crystal, space group, case, functional, remark, result, measured
CdFePa2O8, I-4, -, r²SCAN, -, energy offset ΔE to the next same-spin valence band 0.03 eV, -
Ba3WN4, Pbca, -, r²SCAN, -, mh* (∥ c) 6.8 m_0; mh* along a 9.9 m_0; hole effective mass along b 17 m_0, -
RbAsF6, R-3, electrons, HSE06 + spin-orbit coupling, -, S at carrier concentration 1e+18 cm⁻³ and T = 900 K -610 uV/K; S at carrier concentration 1e+19 cm⁻³ and T = 900 K -412 uV/K; S at carrier concentration 1e+20 cm⁻³ and T = 900 K -221 uV/K; S at carrier concentration 1e+21 cm⁻³ and T = 900 K -71 uV/K, -
tetragonal Sr2CaGaO, "P4/mmm, tetragonal", -, r2SCAN+rVV10, -, reflectivity (450 nm) 35 %; reflectivity (550 nm) 37 %; reflectivity (633 nm) 36 %; reflectivity (650 nm) 36 %, -
tetragonal La2PdZn3Al4, "P-4m2, tetragonal", -, r²SCAN, -, density of states at the Fermi level 0.41 per eV per atom, -
tetragonal Nb3Au, "P4/mmm, tetragonal", "point defect Cd_Au, sublattice concentration 1/8", HSEsol, -, DOS near EF (about ±0.4 eV) 0.730 states/eV per atom, -
monoclinic Au2B2SeS3, "C2, monoclinic", -, r²SCAN, signs depend on the cell's orientation, second-order nonlinear coefficient d16 -39.8 pm/V; second-order nonlinear coefficient d22 -30.0 pm/V; second-order nonlinear coefficient d14 15.9 pm/V; second-order nonlinear coefficient d23 6.76 pm/V, -
tetragonal LaYO2Te, "I4mm, tetragonal", -, MACE-MPA-0 (machine-learned potential), -, V/N 20.8 Å³/atom, -
cubic MgTiRhGa, "F-43m, cubic", -, PET-OMAD-S (machine-learned potential), -, ΔHf -0.50 eV per atom, -
cubic TiFePtAl, "F-43m, cubic", -, r2SCAN + spin-orbit coupling, -, magnetocrystalline anisotropy K -3.27 MJ/m³; E_MCA -1.1 meV per magnetic atom, -
Mn(C3H6O)2(SCN)2, P-1, -, r2SCAN+rVV10 shifted to the HSE06 gap, -, RI at 589 nm (vibration direction 36° from b) 1.58; refractive index at 589 nm at 20° to the c axis 1.65; refractive index at 589 nm in a direction 15° from the a axis 1.99, -
LaPd4Al3, R-3m, -, r²SCAN, -, lowest zone-center optical phonon frequency (negative if imaginary) 77.00 1/cm, -
orthorhombic Ca2BiO2(AsO4), "Cmc2_1, orthorhombic", -, r²SCAN, -, highest polar longitudinal optical phonon frequency 854 1/cm, -
K3UF7, I41/a, -, HSE06, -, calculated energy gap 3.77 eV, -
O3-NaScO2, -, n-type carriers, r2SCAN + spin-orbit coupling, -, S at carrier concentration 1e+18 cm⁻³ and T = 900 K -775 uV/K; S at carrier concentration 1e+19 cm⁻³ and T = 900 K -576 uV/K; S at carrier concentration 1e+20 cm⁻³ and T = 900 K -379 uV/K; S at carrier concentration 1e+21 cm⁻³ and T = 900 K -193 uV/K, -
trigonal LiNbSeS, "P-3m1, trigonal", -, r²SCAN, -, ab-plane hole mass 0.57 m_0; mh* (∥ c) 0.77 m_0, -
Ruddlesden-Popper Sr2TiO4, "I4/mmm, tetragonal", -, RPBE, the highest of several in any direction, ωLO(Γ) 657 1/cm, -
cubic Sr3Pd4In4, "I-43m, cubic", -, r²SCAN, -, average partial charge on strontium by Bader partitioning 1.37 e; average partial charge on palladium by Bader partitioning -0.90 e; average partial charge on indium by Bader partitioning -0.13 e, -
Ta2C (10-10) on a rhombohedral Ga2O3 (10-11) substrate, -, -, r2SCAN+rVV10, this method failed a lab check: work of separation, work of separation (WoS) 3.59 J/m², -
Ba3PbSn2O9, P-3m1, -, optB86b-vdW, -, calculated energy gap 0.00 eV, -
tetragonal Ni3Rh4, "I4/mmm, tetragonal", (107)-oriented surface, r²SCAN, -, surface energy per unit area 2.01 J/m², -
orthorhombic BaCu2Se2, "Pnma, orthorhombic", -, r²SCAN, -, calculated energy gap 0.99 eV, "optical gap = 1.8 eV (roughly, at room temperature, by optical transmission and diffuse reflectance, on a polycrystal)"
rhombohedral Ta2Al4C5, "R-3m, rhombohedral", -, "r2SCAN+DMFT at 600 K with a fixed double counting, paramagnetic", -, "paramagnetic DMFT band gap 0.0 eV; DMFT mass renormalization 1.03; linear specific-heat coefficient γ (DMFT, per f.u.) 3.7 mJ/(mol K²); largest single-axis instantaneous local moment from dynamical mean-field theory 1.60 μ_B; largest persistent on-site moment along one axis in the paramagnetic DMFT solution 0.03 μ_B", -
orthorhombic Ag5Se, "Cmmm, orthorhombic", -, r²SCAN, -, real part of the dielectric function at 633 nm -2.0; imaginary permittivity ε″ at 633 nm 20, -